tristrontium diarsenide [P-3m1]
functional: M08-HX
theoretical direct gap E_g,dir: 3.169 eV

palladium(II) selenate [C2/c]
functional: DFT-HSE06
theoretical direct gap E_g,dir: 3.492 eV

HfSiC2 [P3m1], +0.5% [0001] uniaxial strain
functional: MN12-SX
theoretical direct gap E_g,dir: 2.102 eV

2H-gallium(III) antimonide
functional: N12-SX
theoretical direct gap E_g,dir: 0.788 eV
observed: GaSb (P63mc): band gap 0.84 eV (nanostructure, monochromated valence EELS onset)

zinc-blende ZnSe [F-43m]
functional: HLE16
theoretical direct gap E_g,dir: 2.620 eV
observed: band gap 2.58 eV (sphalerite, at Γ)

Mg3CdO4 [R-3m]
functional: r²SCAN+rVV10+SOC
theoretical direct gap E_g,dir: 3.065 eV

Sr2SeTe [R-3m], with the lattice vectors of Ca2SeTe
functional: TASK
theoretical direct gap E_g,dir: 3.342 eV

Zn3PbHg2S6 [P1], on the lattice of Zn3CdHg2S6
functional: PBEsol0
theoretical direct gap E_g,dir: 2.906 eV

AlGaSc2N4 [C2/m], pressurized to 2 GPa
functional: DFT-r2SCAN
theoretical direct gap E_g,dir: 2.050 eV

SnGeSe4 [C2], -1% [100] uniaxial strain
functional: LMBJ
theoretical direct gap E_g,dir: 2.301 eV

CdPb4S4Se [R3m], with the lattice vectors of Pb4GeS4Se
functional: DFT-r2SCAN
theoretical direct gap E_g,dir: 0.892 eV

Cd2Mg2SeS3 [P1]
functional: DFT-r2SCAN
theoretical direct gap E_g,dir: 2.214 eV

YBiO4 [I41/amd]
functional: r²SCANh
theoretical direct gap E_g,dir: 2.280 eV

Ne [Im-3m], +1% biaxial strain in the (001) plane
functional: HSE06+D3
theoretical direct gap E_g,dir: 14.69 eV
elastic strain energy: 0.037 meV/atom
mean biaxial stress (tension positive): -0.006 GPa
observed: unstrained Ne (solid, Fm-3m): band gap 21.69 eV (0 K)

TaLaN2O [Fmmm], -1.5% [100] uniaxial strain
functional: DFT-HSE06
theoretical direct gap E_g,dir: 1.655 eV
elastic strain energy: 3.571 meV/atom
σ (uniaxial, tension positive): -5.745 GPa
observed: unstrained TaLaN2O (alloy, Imma): band gap 2.0 eV (optical measurement)

PdHf2S6 [P-1]
functional: HSE06+D3
theoretical direct gap E_g,dir: 1.706 eV

Mg4CdSe4Te [Imm2]
functional: DFT-HSE06
theoretical direct gap E_g,dir: 2.385 eV
directional harmonic mean hole mass ⟨1/m_h*⟩⁻¹: 0.595 m₀

GaSnAgF6 [P312]
functional: DFT-HSE06
theoretical direct gap E_g,dir: 4.672 eV
directional harmonic mean hole mass ⟨1/m_h*⟩⁻¹: 1.476 m₀

Sc2Sr3O6 [I4/mmm], -1.2% (001) biaxial strain
functional: vdW-DF3-opt1
theoretical direct gap E_g,dir: 2.535 eV

TaAuF6 [P4_2/mcm]
functional: rVV10
theoretical direct gap E_g,dir: 1.443 eV

Al2CuAsSe2 [I-4m2]
functional: TASK
theoretical direct gap E_g,dir: 1.868 eV

BaGaAlSe4 [P4/nbm], +0.75% biaxial strain in the (001) plane
functional: r²SCANh
theoretical direct gap E_g,dir: 3.241 eV

SrGaAlTe4 [P4/nbm]
functional: MS1
theoretical direct gap E_g,dir: 1.203 eV

ZrHfS6 [Pm]
functional: rev-vdW-DF2
theoretical direct gap E_g,dir: 1.153 eV